First-principles data

When W2Re3C (space group P-6m2) is calculated with r2SCAN meta-GGA, the calculated bandgap energy is 0.0 eV.
We ran r2SCAN meta-GGA on BaRh2(P2O7)2(01-1) (space group P-1, No. 2) (outermost layer O (out of RhO), subsurface Rh (out of RhO) and O, from the bulk band edges) and found that its surface ionization energy is 6.4 eV.
When Mn replacing Ga in In3GaO6 (space group R-3, No. 148) (3a site at x = 0, y = 0, z = 0, growth conditions giving the lowest defect formation energy) is calculated with r2SCAN with HSE06 band edges (remark: further charges may be stable), the ΔE_f(q = +1) with the Fermi energy at the VBM is -2.75 eV.
When CoGe2 (space group Fm-3m, No. 225) is calculated with HSE06 hybrid DFT, the lowest zone-center optical phonon frequency (negative if imaginary) is 182.3 cm^-1.
When the a-Hf0.5Sc0.5O1.07N0.46/GaN heterojunction is calculated with r2SCAN meta-GGA (remark: a learned potential made the glass), the insulator density is 6.903 g/cm3 and the high-frequency dielectric constant of the insulator is 5.098.
We ran DFT (PBEsol) on SrPdSi2 (space group Cmcm) and found that its DOS within ~0.2 eV of E_F is 0.435 states/eV per atom.
We ran rSCAN on ScNiRhSi2 (space group I-4m2, No. 119) and found that its DOS within ~0.2 eV of E_F is 0.571 states/eV per atom.
We ran rMS-RPBEl on Lu3ScSb4 (space group Pm-3m, No. 221) (-1.5% [111] uniaxial strain) and found that its reflectivity at 589 nm is 44.34 %, its real refractive index (589 nm) is 3.702, its real refractive index (193 nm) is 1.503 and its k (193 nm) is 2.085.
When TiHf2S4Se2 (space group P-3m1, No. 164) is calculated with r2SCAN+rVV10, the lowest zone-center optical phonon frequency (negative if imaginary) is 19.59 cm^-1.
When TiPtAl2 (space group P4/mmm, No. 123) is calculated with EAM (force field) (remark: doubtful: it relaxed to a cell whose proportions differ from the given one's by over 8%), the volume per atom is 16 Å^3/atom.
When BeZn3S4 (space group P-4m2, No. 115) is calculated with DFT-LDA, the conduction-band effective mass is 0.21 m0.
We ran r2SCAN meta-GGA on La2Y3Pt4 (space group P21/c, No. 14) and found that its electron occupation of the 5d subshell per platinum atom is 9.0 and its centroid of the occupied Pt 5d PDOS (E_F = 0) is -3.59 eV.
When a Pt antisite on the Mg site in MgPd2PtO6 (space group Cmmm, No. 65) is calculated with r2SCAN with HSE06 band edges, the number of unpaired spins in charge state +1 is 1 and the number of unpaired spins in charge state 0 is 0.00.
We ran r2SCAN+rVV10 with HSE06 band edges on a PdS2(001)/Bi2TeO6(010) heterostructure and found that its hole barrier from the film into the substrate is 2.12 eV and its electron barrier from the substrate into the film is 0.06 eV.
We ran r2SCAN meta-GGA on PtAu2F8 (space group P21/c, No. 14) and found that its average Pt Bader charge is 2.03 e, its average Au Bader charge is 1.25 e and its average F Bader charge is -0.57 e.
When VMn4Ga3 (space group P4/mmm) is calculated with r2SCAN meta-GGA, the volume scaling exponent of the magnetic moment is 0.85 and the bulk modulus is 92.6 GPa.
When Y4MgV3O12 (space group P-1, No. 2) is calculated with r2SCAN+U, the mean vibrational wavenumber of the Y sublattice is 178 cm^-1, the mean vibrational wavenumber of the Mg sublattice is 353 cm^-1, the mean vibrational wavenumber of the V sublattice is 315 cm^-1 and the mean vibrational wavenumber of the O sublattice is 427 cm^-1.
We ran r2SCAN+rVV10 on C12H20OS4 (space group P-1, No. 2) and found that its conduction-band effective mass is 3.70 m0.
We ran r2SCAN+U on CaLaNiO4 (space group I4mm, No. 107) and found that its Fermi-level DOS projected onto Ca 3d orbitals (per eV per Ca atom) is 0.010, its Fermi-level DOS projected onto La 5d orbitals (per eV per La atom) is 0.017, its Fermi-level DOS projected onto La 4f orbitals (per eV per La atom) is 0.008, its Fermi-level DOS projected onto Ni 3d orbitals (per eV per Ni atom) is 0.24 and its Fermi-level DOS projected onto O 2p orbitals (per eV per O atom) is 0.14.
We ran r2SCAN+rVV10 on amorphous silicon calcium oxynitride (Si0.72Ca0.28O0.425N0.863) (remark: a learned potential made the glass) and found that its mass density (ρ) is 2.939 g/cm3, its elastic modulus is 142.927 GPa, its average cation coordination number is 4.656, its avg. bond length is 2.009 Å and its formation energy E_f is -1.827 eV/atom.
When FeB-type HfSi (space group Pnma, No. 62) is calculated with r2SCAN + spin-orbit coupling (remark: The undoped crystal's own electrons and holes change the coefficient by 10 μV/K or more up to 10²¹ per cm³ at 300 K, up to 10²¹ at 600 K and up to 10²¹ at 900 K, and the second set's often at heavier doping and lower temperature too. Those values, of which some even have their sign reversed, hang on the overlap, and on giving electrons and holes the same relaxation time. HSE06 gives these bands no gap), the thermopower of the undoped material at room temperature assuming DOS-proportional scattering is -18 μV K⁻¹, the thermopower of the undoped material at 600 K assuming DOS-proportional scattering is -23 μV K⁻¹ and the thermopower of the undoped material at 900 K assuming DOS-proportional scattering is -26 μV K⁻¹.
When scheelite-type ScVO4 (space group I41/a) is calculated with DFT-LDA, the volume per atom is 10 Å^3/atom. Experimentally, ScVO4 (I41/amd) has a volume of 11.79 Å³/atom (296 K, diffraction).
We ran r2SCAN+rVV10 on SrIn2As2 (space group P21/m, No. 11) and found that its electron occupation of the 5s subshell per indium atom is 1.1, its mean energy of the filled indium 5s states measured from the valence band edge is -5.89 eV, its electron occupation of the 5p subshell per indium atom is 1.8, its electron occupation of the 4s subshell per arsenic atom is 1.6, its mean energy of the filled arsenic 4s states measured from the valence band edge is -10.76 eV and its electron occupation of the 4p subshell per arsenic atom is 4.1.
We ran r2SCAN meta-GGA on PrRuSi2 (space group P21/m, No. 11) and found that its shortest Ru–Si bond length is 2.37 Å and its shortest Pr–Si bond length is 3.01 Å.
When Sr3PdSn3 (space group C2/m, No. 12) is calculated with r2SCAN meta-GGA, the average Bader volume per Sr atom is 21.5 Å³, the average Bader volume per Pd atom is 28.6 Å³ and the average Bader volume per Sn atom is 40.4 Å³.
When C in an interstitial position in amorphous O-Al (40 at.% Al, balance O) (site average) is calculated with HSE06 hybrid DFT (remark: this method missed its lab check; a learned potential made the glass; only 3 of 6 sites gave a value), the vertical trap level above the valence band edge for q = +1 → 0 is 5.24 eV and the vertical defect level below E_c, charge state +1 to 0 is 0.17 eV.
When Ni2FeSe4(20-1) (space group C2/m, No. 12) (outermost layer Se, subsurface Ni) is calculated with r2SCAN meta-GGA, the mean of the two principal surface stresses (tension positive) is 1.4 N/m.
When BaSrAu2As2 (space group P-3m1, No. 164) (superlattice, 1/1 stacking) is calculated with MACE-MPA-0 (machine-learned potential), the volume per atom is 27 Å^3/atom.
We ran HSE06 hybrid DFT on Mg on Ga's site in inverse spinel MgGa2O4 (space group Imma) (site 4a at 0 0 0) (remark: further charges may be stable) and found that its (-1/0) CTL above the VBM is 0.71 eV and its (-1/0) CTL below the CBM is 3.84 eV.
We ran r2SCAN meta-GGA on Y3Mg3CuAgAl (space group P-6) and found that its real part ε_1 of the complex permittivity for 633 nm light is -9.4 and its imaginary part of the dielectric function at 633 nm is 19.
When Cd4BeTe5 (space group I-4) (light: 638, lifetime: 1, gap: G0W0, bands: semilocal) is calculated with G₀W₀@r2SCAN, with r2SCAN's spin-orbit correction, the calculated cell absorber E_g is 1.96 eV.
When Mg2CuZn2 (space group Pmmn, No. 59) is calculated with r2SCAN meta-GGA, the real part ε_1 of the complex permittivity for 633 nm light is -18 and the imaginary part of the dielectric function at 633 nm is 30.